Crystal & Symmetry & Case & experiment & Method & Remark & Result \\
\hline
ordered Mg$_{0.5}$Zn$_{0.5}$S & R3m & - & - & DFT-r2SCAN & - & distance to the convex hull 34 meV/atom; E$_{coh}$ 3.57 eV per atom; volumetric mass density 3.03 g cm⁻³ \\
Cu$_{2}$MgCr$_{4}$S$_{8}$ & R$\bar{3}$m & - & - & r2SCAN with spin–orbit coupling & - & orbital moment of Cu for c-axis magnetisation 0.004 μB \\
HfCo$_{4}$Rh & F$\bar{4}$3m & - & - & DFT-r2SCAN & - & DOS(E$_{F}$) (with SOC) 0.76 per eV per atom; atomisation energy per atom including spin-orbit effects 5.23 eV per atom \\
zinc-blende indium nitride & - & - & - & DFT-r2SCAN & - & shear modulus 54.8 GPa; Young's modulus 145 GPa \\
Pr$_{2}$NbSbO$_{8}$ & I$\bar{4}$m2 & - & - & DFT-r2SCAN & - & volumetric mass density 5.33 g cm⁻³; ΔE vs. competing phases 115 meV/atom \\
tetragonal iron(II) sulfide & - & - & - & r2SCAN+rVV10 & - & net magnetic moment μ 0.00 μB per atom \\
Ti3RuCoCu & I4/mmm & -0.75% biaxial strain in the (001) plane & - & PET-OMat-S (machine-learned potential) & - & E$_{strain}$ 0.996 meV/atom; average in-plane stress (σ$_{xx}$ + σ$_{yy}$)/2 (tensile > 0) -1.477 GPa \\
Na$_{2}$TlSbS$_{4}$ & P$\bar{4}$2$_{1}$c & - & - & r2SCAN+rVV10 & - & in-plane (ab) hole effective mass 1.3 m0; effective mass of holes in the c direction 1.4 m0 \\
A15 trichromium silicide & - & - & shear modulus 137 GPa, Young's modulus 351 GPa, Poisson's ratio 0.286, C11 416 GPa, C12 98.7 GPa & revPBE+D3 & - & polycrystalline shear modulus G 177 GPa; isotropic Young's modulus 436 GPa; isotropic Poisson's ratio 0.232; elastic tensor component C$_{11}$ 544 GPa; elastic tensor component C$_{12}$ 135 GPa; elastic tensor component C$_{13}$ 135 GPa \\
amorphous Si–Se (41 at.% Si and 59 at.% Se) & - & - & - & r2SCAN+rVV10 & a learned potential made the glass & average Se Born effective charge Z* -1.21 e; average Si Born effective charge Z* 1.74 e \\
Pd6BiTe & P4/mmm & - & - & DFT-r2SCAN & - & L* 83; redness (a*) 0.00; b* 3; chroma C* 3 \\
C13H12Cl2N4OPb & P-1 & - & - & r2SCAN+rVV10 & - & IE (monolayer) 5.54 eV; electron affinity (EA) of a single layer 3.28 eV; layer thickness d (between outermost atomic centres) 10.50 Å; repeat distance per layer in the bulk 7.85 Å; nearest atom-pair distance across the interlayer gap 2.27 Å \\
YInSc$_{2}$B$_{2}$N$_{6}$ & Cm & - & - & PET-OMat-S (machine-learned potential) & - & wavenumber of the lowest-lying optical phonon at the Brillouin zone centre (negative if imaginary) -280.8 cm-1 \\
CaAu$_{6}$Ga$_{3}$ & P1 & - & - & DFT-r2SCAN & - & Ca 3d projected DOS at the Fermi level (states/eV per Ca atom) 0.23; Au 5d projected DOS at the Fermi level (states/eV per Au atom) 0.075; Ga 4s projected DOS at the Fermi level (states/eV per Ga atom) 0.092; Ga 4p projected DOS at the Fermi level (states/eV per Ga atom) 0.42 \\
Na2TiSnCl8 & P2/m & - & - & r2SCAN+rVV10 & - & electron DOS mass m$_{de}$ 6.0 m0; electron effective density of states (Nc) at 300 K 3.7e+20 per cm³; CB1–CB2 separation 0.09 eV; hole effective mass 0.42 m0; m$_{dh}$* 1.2 m0; effective valence band density of states (300 K) 3.5e+19 per cm³ \\
amorphous SrO on InAlAs2 & - & - & - & r2SCAN with hybrid band edges & a learned potential made the glass; this method failed its lab check & conduction band offset (CBO, the insulator relative to the semiconductor) 1.174 eV; valence band offset (VBO, hole barrier) 1.589 eV \\
TaO$_{2}$(100)/zinc-blende BN(111)B, coincidence cell 2 & - & - & - & r2SCAN+rVV10 with HSE06 band edges & this method failed a lab check: a barrier's change between two metals on one substrate & n-type Schottky barrier 4.04 eV; p-type Schottky barrier 1.75 eV \\
CrMn$_{2}$AlC & P4/mmm & - & - & DFT-r2SCAN & - & first-neighbor distance r(Cr–C) 1.93 Å; first-neighbor distance r(Mn–C) 1.97 Å; first-neighbor distance r(Mn–Al) 2.76 Å \\
Y$_{4}$CuTe$_{2}$Se & P2/m & - & - & r2SCAN+rVV10 & - & L* 57; redness (a*) 7; b* -3; chroma C* 7 \\
In$_{2}$O$_{3}$(110) deposited on Dy$_{2}$O$_{3}$(110) & - & - & - & r2SCAN+rVV10 & - & ideal work of separation (W$_{sep}$) 3.01 J m⁻²; closest atomic contact across the interface 2.14 Å; interfacial dipole 1.56 eV \\
Ba$_{4}$CdSb$_{3}$O$_{12}$ & Im$\bar{3}$m & - & - & DFT-PBEsol & - & atomic volume 14.5 Å³ per atom \\
TeS & P1 & conduction electrons & - & HSE06 with spin–orbit coupling & - & peak thermoelectric power factor per relaxation time at 300 K 5.5 ×10¹⁰ W/(m K² s); peak thermoelectric power factor per relaxation time at 600 K 20 ×10¹⁰ W/(m K² s); peak thermoelectric power factor per relaxation time at 900 K 38 ×10¹⁰ W/(m K² s) \\
Cu$_{6}$As$_{4}$S$_{9}$ & P1 & Se atom occupying an As lattice site (Se$_\text{As}$), site 1a at 0.87 0.29 0.37 & - & r2SCAN with HSE06 band edges & further charges may be stable & (0/-) level relative to the valence band maximum 0.10 eV; (0/-) level's depth below the conduction band minimum 1.01 eV \\
HfRh$_{6}$Zn$_{5}$ & Cmmm & - & - & DFT-r2SCAN & - & absorption cross section per unit volume of a small sphere in water from 400 to 700 nm 16 μm²/μm³; absorption cross section per unit volume of a small sphere in water from 700 to 1350 nm 6.7 μm²/μm³ \\
La2Cu2AsO2Se & P4mm & - & - & DFT-r2SCAN & - & B$_{0}$ 80 GPa \\
Sc$_{6}$CO$_{3}$N$_{2}$ & C2/m & - & - & DFT-r2SCAN & - & heat of formation -2.58 eV per atom \\
LaCu$_{2}$Zn$_{9}$ & I4$_{1}$/amd & - & - & DFT-r2SCAN & - & DOS at E$_{F}$ 0.23 per eV per atom \\
WCrSi$_{4}$ & C2/m & - & - & DFT-r2SCAN & metallic, and in good metals electrons carry most of the heat & B/G ratio 1.13; speed of sound (longitudinal) 7.94 km/s; shear sound velocity 5.06 km/s; average sound speed v$_{avg}$ 5.56 km/s; Debye temperature 712 K; κ$_{ph}$,min 1.9 W/mK \\
Sn2IBr3 & C2/m & - & - & r2SCAN+rVV10 & - & E$_{exfol}$ 12.4 meV Å⁻²; exfoliation energy 71 meV/atom; interlayer binding energy without relaxation of the isolated layer 15.0 meV Å⁻²; IE (monolayer) 6.38 eV \\
LiScTeS4 & Imma & - & - & DFT-r2SCAN & - & electron DOS mass m$_{de}$ 0.60 m0; electron effective density of states (Nc) at 300 K 1.2e+19 per cm³; CB1–CB2 separation 0.82 eV; hole effective mass 0.46 m0; m$_{dh}$* 0.51 m0; effective valence band density of states (300 K) 9.1e+18 per cm³ \\
ScRu on CdSe(10-10) & - & - & - & r2SCAN with HSE06 band edges & this method failed its lab check & n-type Schottky barrier -0.49 eV; p-type Schottky barrier 1.91 eV \\
SrSbBiO6 & P312 & - & - & DFT-PBEsol & - & hole eff. mass (directional harmonic avg.) 3.714 m0; Hill-averaged shear modulus G$_{H}$ 41.49 GPa; VRH Young's modulus 107.6 GPa; elastic tensor component C$_{11}$ 196.2 GPa; elastic tensor component C$_{12}$ 98.66 GPa \\